compound  space group  experiment  method  formation enthalpy [eV per atom]
Ni$_{5}$Gd  F$\bar{4}$3m  Ni5Gd (P6/mmm): formation enthalpy -165 kJ/mol (powder, direct synthesis calorimetry)  r²SCAN  -0.14
FeSbAs  Pmn2$_{1}$  -  r²SCAN  -0.01
VF$_{3}$  R$\bar{3}$c  formation enthalpy -319 kcal/mol (298 K)  HSE06+D3  -3.27
Ag$_{3}$Sr$_{2}$BaP$_{3}$  P6$_{3}$22  -  r²SCAN  -0.88
LaRuPO  P4/nmm  -  PBE  -2.06
Cs8BiTe  P4mm  -  rev-vdW-DF2  -0.42
K2CdSn  Cmcm  -  r²SCAN  -0.29
AlRu$_{2}$Ta$_{3}$  P4/mmm  -  PBEsol  -0.23
AlOsMn  P$\bar{1}$  -  r²SCAN  -0.36
AgLiF$_{4}$  C2/m  -  r²SCAN  -1.86
AcCl$_{2}$F  P6$_{3}$/mmc  -  optB86b-vdW  -3.26
AsI$_{3}$  P2$_{1}$/c  AsI3 (R-3): formation enthalpy -13.7 kcal/mol (298 K)  r2SCAN+D4  -0.20
orthorhombic SnCd$_{2}$O$_{4}$  -  -  PBE  -1.31
Zr2Cu6Be11  R3m  -  r²SCAN  -0.18
Na$_{6}$O$_{4}$  P$\bar{1}$  -  r2SCAN+rVV10  -1.29
SnMg$_{2}$PBr$_{3}$  P4/mmm  -  r²SCAN  -0.97